DFT results

Within GLLB-SC, moissanite-6H (SiC) (uniaxial [0001] strain of -0.8%) is found to have a calculated smallest valence-to-conduction band gap at the same k-point of 4.440 eV. As measured, unstrained SiC (cubic, F-43m) has a smallest direct gap of 6.0 eV (300 K).

Within HSE06@PBE, novgorodovaite (CaCH$_2$O$_3$Cl) (+2% isotropic strain within the (001) plane) is found to have a calculated smallest valence-to-conduction band gap at the same k-point of 5.487 eV.

magnesite (MgCO$_3$) [R$\bar{3}$c, rhombohedral] (+1% (0001) biaxial strain, out-of-plane dimension fixed) was studied in PBEsol, where its calculated smallest valence-to-conduction band gap at the same k-point equals 5.586 eV.

B1 ZnO (+1% (001) biaxial strain, out-of-plane dimension fixed) was studied in PBE, where its calculated smallest valence-to-conduction band gap at the same k-point equals 1.927 eV. As measured, unstrained ZnO (wurtzite, P63mc) has a band gap of 3.37 eV.

rhombohedral GeTe (+2.4% (0001) biaxial strain, out-of-plane dimension fixed) was studied in B3PW91, where its calculated smallest valence-to-conduction band gap at the same k-point equals 1.429 eV.

LiBeP [P4/nmm] was studied in PBEsol, where its calculated smallest valence-to-conduction band gap at the same k-point equals 1.520 eV.

Within HSE06, Rb$_4$Pd$_3$Ni$_3$S$_8$ [C2, monoclinic] (+1% isotropic strain within the (001) plane) is found to have a calculated smallest valence-to-conduction band gap at the same k-point of 2.434 eV.

Within r²SCAN+rVV10, C [R$\bar{3}$m, rhombohedral] (P = 4 GPa) (remark: doubtful: the gap is so narrow that the bands may be crossed or inverted) is found to have a calculated smallest valence-to-conduction band gap at the same k-point of 0.385 eV. In experiments on C (Fd-3m) at ambient pressure, the smallest direct gap is 7.3 eV (ultraviolet reflectance with Kramers-Kronig analysis).

A free-standing 2D crystal of Bi$_2$SeTe$_2$ (parallel bilayer, Te-on-Bi stacking) was studied in HSEsol, where its calculated smallest valence-to-conduction band gap at the same k-point equals 1.010 eV.

antifluorite Na2Se [Fm-3m] (at 1 GPa) was studied in GW (G₀W₀@PBE), where its calculated smallest valence-to-conduction band gap at the same k-point equals 3.785 eV.

Within PBE, zinc-blende ZnSe [F-43m] (+1% biaxial strain in the (001) plane) is found to have a calculated smallest valence-to-conduction band gap at the same k-point of 1.062 eV. When unstrained ZnSe (cubic, F-43m) is measured, the band gap is 2.8 eV.

antifluorite K$_2$Se (lattice fixed to that of K$_2$S) was studied in PBE, where its calculated smallest valence-to-conduction band gap at the same k-point equals 2.559 eV.

Within GW (G₀W₀@PBEsol), rhombohedral CsGeBr$_3$ [R3m, rhombohedral] (shear strain of +2.25% between the [0001] and [11$\bar{2}$0] directions) is found to have a calculated smallest valence-to-conduction band gap at the same k-point of 1.085 eV.

Within HSE06, 2H-CuInO$_2$ [P6$_3$/mmc, hexagonal] (P = 8 GPa) is found to have a calculated smallest valence-to-conduction band gap at the same k-point of 2.896 eV.

Within PBEsol, AlAs (-1.5% isotropic strain within the (001) plane) is found to have a calculated smallest valence-to-conduction band gap at the same k-point of 1.959 eV. Measurements on unstrained AlAs (zincblende, F-43m) find a smallest direct gap of 2.95 eV (300 K).

Pb$_2$SSe [P2/m, monoclinic] (+2% (010) biaxial strain, out-of-plane dimension fixed) was studied in PBEsol, where its calculated smallest valence-to-conduction band gap at the same k-point equals 0.277 eV. Experiment gives unstrained PbS0.5Se0.5 (alloy, Fm-3m) a band gap of 0.33 eV (300 K).

A free-standing 2D crystal of GeSb$_2$SeTe$_3$ [R3m, rhombohedral] (layer number N = 1) was studied in HSE06, where its calculated smallest valence-to-conduction band gap at the same k-point equals 0.725 eV.

HfGeSi$_2$O$_8$ [Pm, monoclinic] (-1.5% isotropic strain within the (010) plane) was studied in PBE0@PBE, where its calculated smallest valence-to-conduction band gap at the same k-point equals 4.733 eV.

CsCl-type CsBr [Pm$\bar{3}$m, cubic] was studied in HSE06@PBE, where its calculated smallest valence-to-conduction band gap at the same k-point equals 5.769 eV. In experiments on it, the band gap is 7.3 eV (CsCl type, mostly low-temperature values).

Within GW (G₀W₀@PBEsol), Li$_3$Sb [Fm$\bar{3}$m, cubic] (uniaxial [110] strain of +0.8%) is found to have a calculated smallest valence-to-conduction band gap at the same k-point of 3.167 eV. When Li3Sb (Fm-3m) is measured, the smallest direct gap is 3.1 eV (film, optical).

Within GW (G₀W₀@PBE), BN [F-43m] (at 5 GPa) is found to have a calculated smallest valence-to-conduction band gap at the same k-point of 11.03 eV. In experiments on BN (hexagonal (h-BN), P63/mmc), the smallest direct gap is 6.45 eV (film, doped, 300 K, photocurrent excitation spectroscopy).

GeSi$_3$ [P3m1, trigonal] was studied in PBEsol, where its calculated smallest valence-to-conduction band gap at the same k-point equals 0.623 eV.

MgBeO$_2$ [P3m1, trigonal] (uniaxial [1$\bar{1}$00] strain of +1.5%) was studied in LDA, where its calculated smallest valence-to-conduction band gap at the same k-point equals 4.708 eV.

MgIn$_2$GeN$_4$ [I$\bar{4}$, tetragonal] was studied in HSE06@PBE, where its calculated smallest valence-to-conduction band gap at the same k-point equals 1.925 eV.

KO$_3$Cl phase II was studied in GW (G₀W₀@PBE), where its calculated smallest valence-to-conduction band gap at the same k-point equals 8.580 eV. When KO3Cl (P21/m) is measured, the band gap is 8.0 eV (reflection and photoemission yield spectra).

Within HSE06@PBE, GaAl2P3 [I-4m2] is found to have a calculated smallest valence-to-conduction band gap at the same k-point of 2.598 eV.

ZnGeN$_2$ [R$\bar{3}$m, rhombohedral] (+1% isotropic strain within the (0001) plane) was studied in PBE+U, where its calculated smallest valence-to-conduction band gap at the same k-point equals 1.023 eV. Measurements on unstrained ZnGeN2 (orthorhombic, Pna21) find a band gap of 3.3 eV.

Sn$_2$SiGe$_3$ (0 1 0) [Cm, monoclinic] (d$_{slab}$ = 6.4 Å, hydrogen termination) was studied in PBEsol, where its calculated smallest valence-to-conduction band gap at the same k-point equals 1.446 eV.

Within PBEsol, RbLaS2 [No. 166] is found to have a calculated smallest valence-to-conduction band gap at the same k-point of 2.704 eV.

O3-LiCoO2 was studied in WC, where its calculated smallest valence-to-conduction band gap at the same k-point equals 0.932 eV.

In$_2$PAs [Cm, monoclinic] was studied in HSE06, where its calculated smallest valence-to-conduction band gap at the same k-point equals 0.848 eV.

NaZnAs [P4/nmm, tetragonal] was studied in HSE06@PBE, where its calculated smallest valence-to-conduction band gap at the same k-point equals 1.279 eV.